Calculated properties

Formula  Symmetry  System  Theory  Remark  Result  experiment
non-crystalline Ta2O5-GeO2-SiO2-Nb2O5 (molar ratio 20.1:39:31.2:9.7)  -  -  r2SCAN+rVV10  a learned potential made the glass; the cells have voids  vibrational entropy at 300 K 2.23 k_B per atom; zero-point energy (ZPE) 81.6 meV atom⁻¹  -
Ca2Cu7Al12  P-3, no. 147  -  r2SCAN  -  distance to the convex hull 62 meV atom⁻¹; cohesive energy E_c 3.80 eV per atom; total density of states (TDOS) at E_F 0.30 per eV per atom; bare electronic specific heat coefficient γ 14.7 mJ/(mol K²); crystallographic density D_x 4.14 g/cm^3  -
BaCoGa2  P2_1/m, no. 11  -  PBEsol+DMFT  -  electronic heat capacity coefficient 8.284 mJ/(mol K²)  -
AgAu2In  P4/mmm, no. 123  -  PBEsol  -  lowest optical phonon frequency at Γ (imaginary shown as negative) 31.59 cm^-1; isotropically averaged linear thermal expansion coefficient (TEC) at 300 K 23.28 ppm/K; macroscopic Grüneisen parameter at 300 K 3.774; heat capacity at 300 K under constant pressure 106.60 J/(mol K); S_298.15 199.68 J/(mol K)  -
Mg3O2Se  P4/mmm, no. 123  -  PET-MAD, harmonic, on a structure that the potential relaxed and DFT didn't  -  first phononic band gap edge ratio from a machine-learned interatomic potential (upper/lower, 1 when there is no gap) 1; MLIP zero-point energy E_ZPE 59.9 meV atom⁻¹; MLIP vibrational entropy S_vib at 298 K 129.6 J/(mol K)  -
Ba2PdAu4Sn3  P-4m2, no. 115  -  r2SCAN  -  distance to the convex hull 66 meV atom⁻¹; cohesive energy E_c 3.76 eV per atom; total density of states (TDOS) at E_F 0.48 per eV per atom; bare electronic specific heat coefficient γ 11.3 mJ/(mol K²); crystallographic density D_x 9.99 g/cm^3; SOC-corrected formation energy -0.606 eV per atom  -
distrontium cuprate (Sr2CuO3)  Immm, no. 71  -  PET-OMAD-S (machine-learned potential)  -  lowest optical phonon frequency at Γ (imaginary shown as negative) 117.3 cm^-1; isotropically averaged linear thermal expansion coefficient (TEC) at 300 K 12.95 ppm/K; macroscopic Grüneisen parameter at 300 K 1.545; heat capacity at 300 K under constant pressure 132.24 J/(mol K); S_298.15 149.58 J/(mol K)  -
non-crystalline SiO2-Li2O-Y2O3 (molar ratio 71:21.3:7.7)  -  -  r2SCAN+rVV10  a learned potential made the glass  vibrational entropy at 300 K 1.88 k_B per atom; zero-point energy (ZPE) 91.9 meV atom⁻¹  -
ZnHf2O5  Pnma  -  PET-MAD, harmonic, on a structure that the potential relaxed and DFT didn't  -  first phononic band gap edge ratio from a machine-learned interatomic potential (upper/lower, 1 when there is no gap) 1; MLIP zero-point energy E_ZPE 65.5 meV atom⁻¹; MLIP vibrational entropy S_vib at 298 K 160.8 J/(mol K)  -
Sb-substituted Cu7In3 (5 of 12 In sites)  -  -  r2SCAN  it fails the test of stability  (V_compound − V_elements)/V_elements -10.30 %; formation energy (E_form) 0.0371 eV/atom; reaction energy for formation from competing phases 0.1056 eV/atom  -
Ba3MgIr2O9  P-3m1  -  r2SCAN  -  vibrational contribution to the entropy at 50 K 24 J/(mol K); vibrational contribution to the entropy at 100 K 92 J/(mol K); vibrational contribution to the entropy at 200 K 231 J/(mol K); vibrational contribution to the entropy at 298 K 344 J/(mol K); vibrational contribution to the entropy at 600 K 576 J/(mol K); vibrational contribution to the entropy at 1000 K 760 J/(mol K)  -
SrCa2P2  P-3m1, no. 164  -  a learned potential, harmonic, on a structure that the potential relaxed and DFT didn't  -  first phononic band gap edge ratio from a machine-learned interatomic potential (upper/lower, 1 when there is no gap) 1; MLIP zero-point energy E_ZPE 33.8 meV atom⁻¹; MLIP vibrational entropy S_vib at 298 K 158.5 J/(mol K)  -
Rb4IrO6  R-3c  -  r2SCAN  -  distance to the convex hull 22 meV atom⁻¹; cohesive energy E_c 3.71 eV per atom; total density of states (TDOS) at E_F 0.26 per eV per atom; bare electronic specific heat coefficient γ 6.8 mJ/(mol K²); crystallographic density D_x 4.93 g/cm^3; SOC-corrected formation energy -1.255 eV per atom  -
cubic ruthenium ditelluride (RuTe2)  -  at 2 GPa  r2SCAN  -  lowest optical phonon frequency at Γ (imaginary shown as negative) 106.1 cm^-1; isotropically averaged linear thermal expansion coefficient (TEC) at 300 K 6.898 ppm/K; macroscopic Grüneisen parameter at 300 K 1.513; heat capacity at 300 K under constant pressure 71.34 J/(mol K); S_298.15 96.03 J/(mol K)  RuTe2 (Pa-3) at ambient pressure: heat capacity = 72.42 J/(mol K) (powder, 298.15 K, adiabatic calorimetry), standard entropy = 94.95 J/(mol K) (powder, 298.15 K, adiabatic calorimetry)
Gd5Sn4  Pnma, no. 62  -  r2SCAN  -  distance to the convex hull 0.0 meV atom⁻¹; cohesive energy E_c 4.53 eV per atom; total density of states (TDOS) at E_F 0.35 per eV per atom; bare electronic specific heat coefficient γ 7.47 mJ/(mol K²); crystallographic density D_x 8.08 g/cm^3; SOC-corrected formation energy -0.855 eV per atom  -
Ag3AuSn6  P2_1/c, no. 14  -  r2SCAN  -  distance to the convex hull 111 meV atom⁻¹; cohesive energy E_c 3.08 eV per atom; total density of states (TDOS) at E_F 0.42 per eV per atom; bare electronic specific heat coefficient γ 9.9 mJ/(mol K²); crystallographic density D_x 8.65 g/cm^3; SOC-corrected formation energy 0.081 eV per atom  -
francisite-type BiCu3O2(SeO3)2I  -  -  r2SCAN+rVV10  -  heat capacity C_v at 50 K 82 J/(mol K); heat capacity C_v at 100 K 158 J/(mol K); heat capacity C_v at 200 K 249 J/(mol K); heat capacity C_v at 298 K 298 J/(mol K); heat capacity C_v at 600 K 350 J/(mol K); heat capacity C_v at 1000 K 364 J/(mol K)  -
InAlP2  I-42d, no. 122  -  r2SCAN  -  heat capacity C_v at 50 K 19.6 J/(mol K); heat capacity C_v at 100 K 42.8 J/(mol K); heat capacity C_v at 200 K 73.6 J/(mol K); heat capacity C_v at 298 K 86.0 J/(mol K); heat capacity C_v at 600 K 96.0 J/(mol K); heat capacity C_v at 1000 K 98.4 J/(mol K)  -
CaHgO2  R-3m  -  PBEsol  -  lowest optical phonon frequency at Γ (imaginary shown as negative) 115.0 cm^-1; isotropically averaged linear thermal expansion coefficient (TEC) at 300 K 8.948 ppm/K; linear thermal expansion coefficient perpendicular to the c axis at 300 K 12.10 ppm/K; α_c at 300 K 2.653 ppm/K; macroscopic Grüneisen parameter at 300 K 0.882; heat capacity at 300 K under constant pressure 84.12 J/(mol K)  -
Al2Co7Ni  P3m1  at 20 GPa  PBEsol+DMFT  -  electronic heat capacity coefficient 104.1 mJ/(mol K²)  -
TaMoO4  I4_1md, no. 109  -  r2SCAN+U  -  heat capacity C_v at 50 K 16.8 J/(mol K); heat capacity C_v at 100 K 47.4 J/(mol K); heat capacity C_v at 200 K 91.2 J/(mol K); heat capacity C_v at 298 K 114.6 J/(mol K); heat capacity C_v at 600 K 138.6 J/(mol K); heat capacity C_v at 1000 K 145.2 J/(mol K)  -
BaIrNiCu  R3m, no. 160  -  PBEsol+DMFT  -  electronic heat capacity coefficient 7.280 mJ/(mol K²)  -
Na3CeTi2Se6  C2/m, no. 12  -  r2SCAN  -  distance to the convex hull 38 meV atom⁻¹; cohesive energy E_c 4.20 eV per atom; total density of states (TDOS) at E_F 0.27 per eV per atom; bare electronic specific heat coefficient γ 7.7 mJ/(mol K²); crystallographic density D_x 4.54 g/cm^3  -
Co3GaAl2  P4/mmm, no. 123  -  r2SCAN  -  heat capacity C_v at 50 K 13.8 J/(mol K); heat capacity C_v at 100 K 60.0 J/(mol K); heat capacity C_v at 200 K 113.4 J/(mol K); heat capacity C_v at 298 K 131.4 J/(mol K); heat capacity C_v at 600 K 144.6 J/(mol K); heat capacity C_v at 1000 K 147.6 J/(mol K)  -
Ti3NbZn8  P3m1, no. 156  -  PBEsol+DMFT  -  electronic heat capacity coefficient 59.23 mJ/(mol K²)  -
VCu2Ge  I4/mmm, no. 139  -  PBEsol+DMFT  -  electronic heat capacity coefficient 15.272 mJ/(mol K²)  -
Al2Ta6O11  P-3m1, no. 164  -  r2SCAN, quasi-harmonic to first order, at constant pressure, with the electrons' part, if any  -  C_P (r²SCAN, T = 300 K) 355 J/(mol K)  -
Y2Ni3AgSn4  P-4m2  -  r2SCAN  -  distance to the convex hull 58 meV atom⁻¹; cohesive energy E_c 4.26 eV per atom; total density of states (TDOS) at E_F 0.42 per eV per atom; bare electronic specific heat coefficient γ 9.9 mJ/(mol K²); crystallographic density D_x 7.78 g/cm^3; SOC-corrected formation energy -0.447 eV per atom  -
Y2NiIn8  P4/mmm, no. 123  -  r2SCAN  -  distance to the convex hull 0.0 meV atom⁻¹; cohesive energy E_c 3.36 eV per atom; total density of states (TDOS) at E_F 0.38 per eV per atom; bare electronic specific heat coefficient γ 10.0 mJ/(mol K²); crystallographic density D_x 7.57 g/cm^3  -
Co3PtNi3  P6_3/m, no. 176  (0001) surface plane, 6.1 Å film  PBEsol+DMFT  -  electronic heat capacity coefficient 282.87 mJ/(mol K²)  -
Ni5Sn  Cmmm, no. 65  -  PBEsol+DMFT  -  electronic heat capacity coefficient 29.196 mJ/(mol K²)  -
HfGe2TiO8  Cmmm, no. 65  -  PET-OMAD-S (machine-learned potential)  -  lowest optical phonon frequency at Γ (imaginary shown as negative) 97.16 cm^-1; isotropically averaged linear thermal expansion coefficient (TEC) at 300 K 4.908 ppm/K; macroscopic Grüneisen parameter at 300 K 1.084; heat capacity at 300 K under constant pressure 222.6 J/(mol K); S_298.15 198.6 J/(mol K)  -